Calculated properties

revM06 run on TlGaF6 (R-3) finished: calculated minimum direct band gap = 7.296 eV
r²SCAN+rVV10 run on Cr2RuS5 (P-1) finished: largest site-resolved magnetic moment = 2.63 Bohr magnetons, net magnetization = 0.00 T, energy of the lowest non-ferromagnetic order relative to the ferromagnetic state = -95 meV per magnetic atom
r2SCAN run on SrScAu2Ga2 (P-3m1) finished: lightness in the CIE L*a*b* color space = 76, CIELAB a* = -2, CIELAB b* = 5, C* = 6
r²SCAN+rVV10 run on U3ZrSb5 (P63/mcm) finished: average Bader volume per U atom = 22.8 Å³, average Bader volume per Zr atom = 16.0 Å³, average Bader volume per Sb atom = 29.9 Å³
r²SCAN+rVV10 run on orthorhombic Sr4N2Cl5 (Immm, No. 71) finished: average volume per atom = 24 Å³/atom
r2SCAN run on NbV2C2 (R-3m) finished: calculated band-gap energy = 0.0 eV
r2SCAN run on orthorhombic Zr3RhN (Cmcm, No. 63) finished: Zr 4d partial density of states at the Fermi level per eV per Zr atom = 0.56, Rh 4d partial density of states at the Fermi level per eV per Rh atom = 0.51, N 2p partial density of states at the Fermi level per eV per N atom = 0.057
r²SCAN+rVV10 run on monoclinic Bi3ScSe6 (P21/m, No. 11) finished: net magnetization = 0.0 Bohr magnetons per atom
r2SCAN run on tetragonal LaRuAl4Si2 (P4/mmm, No. 123) finished: Im ε_inter at ħω = 0.5 eV = 49, Im ε_inter at ħω = 0.75 eV = 37, Im ε_inter at ħω = 1 eV = 41, Im ε_inter at ħω = 1.25 eV = 35, Im ε_inter at ħω = 1.5 eV = 28, Im ε_inter at ħω = 2 eV = 23
DD-RSH-CAM run on Cu2GaAlSe2S2 (C2), F on S's site finished: charge-state transition level (-1/+1) referenced to the VBM = 1.76 eV, charge-state transition level (-1/+1) under the CBM = 1.07 eV
r²SCAN with spin–orbit coupling run on Fe2Pd2Au (C2/m) finished: μ₀M_spin = 1.12 T
SevenNet-0 (machine-learned potential) run on CoPdP (P4/nmm) finished: ΔEf = -0.6 eV atom⁻¹
r2SCAN run on tetragonal ordered ScSb0.8As0.2 (I4/mmm, No. 139) finished: ωp = 2.17 eV, vF,rms = 5.64 ×10⁵ m/s, ρ0 × λ = 61.0 ×10⁻¹⁶ Ω m², smallest intraband plasma frequency = 2.15 eV, max. plasma freq. = 2.23 eV, ρ × λ (best axis) = 57.2 ×10⁻¹⁶ Ω m²
PBEsol+SOC run on tetragonal CoNi2Ga (P4/mmm, No. 123) finished: electronic DOS in a window of about ±0.2 eV centered on the Fermi energy = 1.085 states/eV per atom, largest single-site spin moment (m_max) = 1.203 Bohr magnetons, magnitude of the largest atomic orbital magnetic moment = 0.084 Bohr magnetons
r²SCAN with spin–orbit coupling run on tetragonal BaBi4O6Br2 (I4/mmm, No. 139) (remark: The undoped crystal's own electrons and holes change the coefficient by 10 μV/K or more up to 10²¹ per cm³ at 300 K, up to 10²¹ at 600 K and up to 10²¹ at 900 K, and the second set's often at heavier doping and lower temperature too. Those values, of which some even have their sign reversed, hang on the overlap, and on giving electrons and holes the same relaxation time. r2SCAN can close a real gap) finished: intrinsic a-axis thermopower at 300 K = -2 μV K⁻¹, intrinsic a-axis thermopower at 600 K = -9 μV K⁻¹, intrinsic a-axis thermopower at 900 K = -16 μV K⁻¹, Sc (undoped, 300 K) = 9 μV K⁻¹, Sc (undoped, 600 K) = 20 μV K⁻¹, Sc (undoped, 900 K) = 37 μV K⁻¹
r²SCAN shifted to the HSE06 gap with spin–orbit coupling run on monoclinic PbSO3 (lead sulfite) (P21/m, No. 11) finished: b-axis refractive index at 589 nm = 2.12, refractive index na at 589 nm = 2.14, refractive index at 589 nm normal to the ab plane = 2.18; vs observed: refractive index 2.052 (at 589 nm, immersion liquids)